With DFT-r2SCAN, we obtain for N on O's site next to Si on Zn's site in wurtzite ZnO (P63mc) a complex binding energy (isolated defects minus complex) for (N_O–Si_Zn)[1+] formed from N_O[1-] + Si_Zn[2+] of 1.60 eV.
With DFT-PBEsol, we obtain for intermetallic Fe8Co3Pt2Ni3 (No. 38) an average volume per atom of 12 Å^3/atom.
Calculations on a (041)-oriented surface of titanium telluride (TiTe5) (No. 63) with r²SCAN+D4 yield an E_vac − E_F of 4.6 eV.
Calculations on TcC3O3Cl (No. 217) with r²SCAN+rVV10 yield a F_vib including zero-point energy at 50 K of 98 meV atom⁻¹, a F_vib including zero-point energy at 100 K of 95 meV atom⁻¹, a F_vib including zero-point energy at 200 K of 82 meV atom⁻¹, a F_vib including zero-point energy at 298 K of 63 meV atom⁻¹, a F_vib including zero-point energy at 600 K of -30 meV atom⁻¹ and a F_vib including zero-point energy at 1000 K of -204 meV atom⁻¹.
Calculations on HfTe2 (P63mc) with r²SCAN+rVV10 yield a second-order elastic constant C11 of 79.4 GPa, a second-order elastic constant C12 of 15.8 GPa, a second-order elastic constant C13 of 9.2 GPa, a second-order elastic constant C33 of 34.2 GPa and a second-order elastic constant C44 of 8.1 GPa.
With HISS+SOC, we obtain for Ca2LaSbO6(001) (No. 14) (slab thickness = 4.1 Å) a theoretical min. direct gap of 3.874 eV.
Calculations on Re substituting for Ir in fcc Ir (Fm-3m) (6.25% Re) with MS-PBEl yield an average DOS within approximately ±0.4 eV of the Fermi level of 0.901 states/eV per atom.
Calculations on N on O's site in delafossite CuGaO2 (R-3m) with r²SCAN with HSE06 band edges yield an acceptor ionization energy (0/1-) of 0.19 eV and a (0/1-) defect level below the bottom of the conduction band of 2.26 eV.
Calculations on the YF3(010) [Pnma]/K2Se(110) [Fm-3m] heterointerface with r²SCAN+rVV10 with HSE06 band edges yield a valence band lineup (YF3 measured from K2Se) of -5.41 eV and a conduction band lineup (YF3 measured from K2Se) of 1.95 eV.
Calculations on a Ga_Te center in silver gallium ditelluride (AgGaTe2) (No. 122) with DFT-HSE06 yield a (1+/0) defect level above the top of the valence band of 0.44 eV, a donor ionization energy (1+/0) of 0.83 eV, an acceptor ionization energy (0/1-) of 0.57 eV and a (0/1-) defect level below the bottom of the conduction band of 0.70 eV.
Calculations on intermetallic Ba5Zn4Cd2 (No. 38) with DFT-HSE06 yield a theoretical band gap E_g of 0.0 eV.
With DFT-HSE06, we obtain for CoTiCl6 (R-3) (on the lattice of MnTiCl6) a theoretical band gap E_g of 3.0 eV.
With DFT-r2SCAN, we obtain for Sc2S2O6ClF (No. 6) (remark: without LO-TO splitting) a highest Γ-point phonon frequency of 1045 cm-1.
Calculations on barium copper oxide (BaCu2O2) (No. 141) (ε_biax = +1% in the (001) plane) with DFT-r2SCAN yield an average volume per atom of 17 Å^3/atom. When unstrained BaCu2O2 (I41/amd) is measured, the volume is 16.48 Å³/atom (diffraction).
Calculations on intermetallic BaCa4Mg (No. 123) with DFT-HSE06 (remark: doubtful: it relaxed to a cell whose proportions differ from the given one's by over 8%) yield a formation energy per atom of 0.0 eV atom⁻¹.
With r²SCAN+rVV10, we obtain for intermetallic Sr3Ag2Bi3 (No. 63) an absorptive part of the interband relative permittivity at 0.5 eV of 15, an absorptive part of the interband relative permittivity at 0.75 eV of 8.3, an absorptive part of the interband relative permittivity at 1 eV of 8.1, an absorptive part of the interband relative permittivity at 1.25 eV of 9.1, an absorptive part of the interband relative permittivity at 1.5 eV of 11 and an absorptive part of the interband relative permittivity at 2 eV of 12.